Simulation summary

Formula & Space group & Case & Method & Remark & Result & experimental value \\
\hline
thallium indium sulfide-II & - & - & HSE06 & - & computed band gap 1.10 eV & TlInS2 (C2/c): band gap 2.2 eV (indirect) \\
3C-SiC, doped with 10^17.7 cm⁻³ Al, grown at 1725 °C with anion share 0.9 and 10^−1 bar of hydrogen & - & - & VASP (PBEsol with hybrid band edges) & hydrogen from H2 or its compound with the anion, whichever gives it the lower chemical potential & common logarithm of the number of holes per cubic centimeter 17.64; log10 of the compensating charge density in cm⁻³ 14.87; solute supersaturation Δμ -1.03 eV & - \\
HfZnO$_2$F$_2$ & P2/c & - & r2SCAN+rVV10 & - & calculated density 7.24 g/cm3; E$_{compound}$ − E$_{competing}$ phases 63 meV per atom; atomization energy per atom 5.82 eV atom⁻¹ & - \\
AlAuMn & I4mm & - & r2SCAN & - & magnetic moment 1.21 μ_B/atom & - \\
TaRu2Al & P4/mmm & - & PBEsol & - & softest optical mode frequency at q = 0 (negative if unstable) 143.7 cm^-1; phonon contribution to the basal-plane electrical resistivity at 300 K 18.13 μΩ-cm; c-axis resistivity due to electron-phonon scattering at 300 K 6.271 μΩ-cm; λ$_e$-ph 0.092; conduction-electron mean free path at 300 K 43.52 nm & - \\
Ge$_{11}$Si & P1 & neutral vacancy on the Ge sublattice (V$_{Ge}$) (site 7 of 11), simulation box of 24 atoms & PBE & - & mean outward relaxation of the nearest neighbours around the defect -0.165 Å; displacement d$_{max}$ of the most displaced host atom 0.345 Å & - \\
FeCo$_3$Cs$_3$O$_8$ & P$\bar{4}$ & - & r2SCAN+U & - & ΔE$_f$ -1.41 eV atom⁻¹ & - \\
Zn$_2$HgS$_3$ & P3m1 & - & WC & - & directional harmonic mean hole mass ⟨1/m$_h$*⟩⁻¹ 0.284 m0 & - \\
Cs7Sn4I3 & P-43m & - & r2SCAN+rVV10 & - & calculated density 3.84 g/cm3; E$_{compound}$ − E$_{competing}$ phases 151 meV per atom; atomization energy per atom 2.57 eV atom⁻¹ & - \\
c-sodium tetrathiophosphate & - & - & r2SCAN & - & calculated density 2.23 g/cm3; E$_{compound}$ − E$_{competing}$ phases 6 meV per atom; atomization energy per atom 3.35 eV atom⁻¹ & density 2.2 g/cm³ (cubic, approximate value) \\
BiSbTe$_3$ & R3m & isolated sheet, 2L & SevenNet-0+D3(BJ) (machine-learned potential) & - & cleavage energy E$_{cl}$ 0.44 J m⁻² & - \\
calcium magnesium silicide (CaMgSi) & P4/nmm & - & rev-vdW-DF2 & - & ΔE$_f$ -0.45 eV atom⁻¹ & - \\
In$_3$Sb$_2$As & P3m1 & - & PW91 & doubtful & density of electronic states g(E) within roughly 0.2 eV on either side of the Fermi level 0.036 states/eV per atom & - \\
potassium tantalum oxide (KTaO$_3$) & Pm$\bar{3}$m & - & PBEsol & - & mean atomic volume 12.7 Å^3/atom & volume 12.69 Å³/atom (298 K, diffraction) \\
Ir$_3$La$_4$ & I$\bar{4}$3d & - & a learned potential, quasi-harmonic to first order, on a structure that the potential relaxed and DFT didn't & - & direction-averaged linear CTE at 300 K (MLIP) 9.7 ppm/°C; mean α$_L$ (ML potential, 300–1000 K) 9.8 ppm/°C; average Grüneisen parameter at 300 K from a machine-learning potential 1.48; thermal pressure coefficient at 300 K from a machine-learning potential 2.37 MPa/K; a-axis CTE at 300 K (MLIP) 9.7 ppm/°C; MLIP-predicted axial thermal expansion coefficient α$_b$ at 300 K 9.7 ppm/°C & - \\
NiCuSn2 & P-3m1 & - & PBEsol & - & density of electronic states g(E) within roughly 0.2 eV on either side of the Fermi level 0.385 states/eV per atom; avg. Fermi velocity v$_F$ 8.658 10⁵ m/s & - \\